DFT results

When Ta12Al (space group R-3m) is calculated with r²SCAN, the magnetic moment per atom is 0.00 μ_B/atom. We ran WC on Ce$_2$S$_2$Te (space group P-3m1, No. 164) and found that its magnetic moment per atom is 0.40 μ_B/atom. We ran r²SCAN on HgPu$_2$F$_7$ (space group Cmmm, No. 65) and found that its magnetic moment per atom is 0.00 μ_B/atom. We ran r²SCAN on Na$_8$TiO$_6$ (space group I-4, No. 82) and found that its magnetic moment per atom is 0.00 μ_B/atom. When LaSc4GeN3 (space group Cmcm) is calculated with r²SCAN (remark: the magnetic order is undecided), the magnetic moment per atom is 0.14 μ_B/atom. We ran r2SCAN+rVV10 on EuSnBr4 (space group R-3m) and found that its magnetic moment per atom is 1.17 μ_B/atom. Experimentally, MnFeNiGa (F-43m) has a saturation moment per atom of 0.8625 μB (5 K, SQUID magnetometry). When MnFeNiGa (space group Imm2, No. 44) is calculated with GGA-PBEsol, the magnetic moment per atom is 1.00 μ_B/atom. We ran r2SCAN+rVV10 on Ba$_3$O$_2$Te (space group Pmmn, No. 59) and found that its magnetic moment per atom is 0.00 μ_B/atom. We ran TASK on Sc$_3$CoNi$_2$ (space group P4/mmm, No. 123) and found that its magnetic moment per atom is 0.16 μ_B/atom. When MnRhAs (space group P4/nmm, No. 129) is calculated with r²SCAN, the magnetic moment per atom is 0.00 μ_B/atom. We ran HSE06 on rhombohedral V$_2$O$_3$ and found that its magnetic moment per atom is 0.80 μ_B/atom. When Li$_3$NiCoMnO$_6$ (space group C2, No. 5) is calculated with vdW-DF-cx, the magnetic moment per atom is 0.08 μ_B/atom. We ran r²SCAN on CrCo$_2$ (space group Cmcm, No. 63) and found that its magnetic moment per atom is 1.05 μ_B/atom. We ran r²SCAN on Ca2CuWO6 (space group P21/c) and found that its magnetic moment per atom is 0.00 μ_B/atom. In experiments on Tm (P63/mmc), the saturation moment per atom is 7.14 μB (low-temperature saturation magnetization). We ran rev-vdW-DF2 on Tm (space group R-3m, No. 166) (remark: 4f moments left out) and found that its magnetic moment per atom is 0.00 μ_B/atom. When Ta$_2$Pd (space group Fmmm, No. 69) is calculated with r²SCAN, the magnetic moment per atom is 0.00 μ_B/atom. When AgRhPuO$_6$ (space group C2/c, No. 15) is calculated with r²SCAN, the magnetic moment per atom is 0.14 μ_B/atom. When Pt$_5$In$_3$ (space group Pbam, No. 55) is calculated with r²SCAN, the magnetic moment per atom is 0.00 μ_B/atom. When Ti$_6$Co$_5$Pd (space group Immm, No. 71) is calculated with r²SCAN, the magnetic moment per atom is 0.43 μ_B/atom. When Sr2CuPuS5 (space group Cmc21) is calculated with r²SCAN, the magnetic moment per atom is 0.00 μ_B/atom. When PdGaF5 (space group Immm) is calculated with r²SCAN, the magnetic moment per atom is 0.00 μ_B/atom. When SiP (space group C2/m, No. 12) is calculated with r2SCAN+rVV10, the magnetic moment per atom is 0.00 μ_B/atom. We ran HSE06 on Cs$_2$SnGe$_3$O$_9$ (space group P6$_3$/m, No. 176) and found that its magnetic moment per atom is 0.00 μ_B/atom. When BaLaFeO4 (space group I4mm) is calculated with HSE06, the magnetic moment per atom is 0.00 μ_B/atom. When BaZn2P2 (space group P-3m1) is calculated with HSE06, the magnetic moment per atom is 0.00 μ_B/atom. We ran r²SCAN on VCo3 (space group P63/mmc) and found that its magnetic moment per atom is 0.47 μ_B/atom. When ZrTiVSe$_6$ (space group Cm, No. 8) is calculated with r2SCAN+D3(BJ)-ATM, the magnetic moment per atom is 0.14 μ_B/atom. When RuCo$_2$Ni$_2$ (space group R-3m, No. 166) is calculated with LDA, the magnetic moment per atom is 0.78 μ_B/atom. When Ni$_7$Sn (space group P-6m2, No. 187) is calculated with r²SCAN, the magnetic moment per atom is 0.46 μ_B/atom. We ran r2SCAN+rVV10 on Be$_2$SiAs$_2$Te (space group I-4m2, No. 119) and found that its magnetic moment per atom is 0.00 μ_B/atom. We ran r²SCAN on La$_6$Pt$_4$Bi (space group Cmcm, No. 63) and found that its magnetic moment per atom is 0.06 μ_B/atom. We ran r²SCAN on Cr$_5$CoGa$_3$ (space group P4/nmm, No. 129) and found that its magnetic moment per atom is 0.00 μ_B/atom.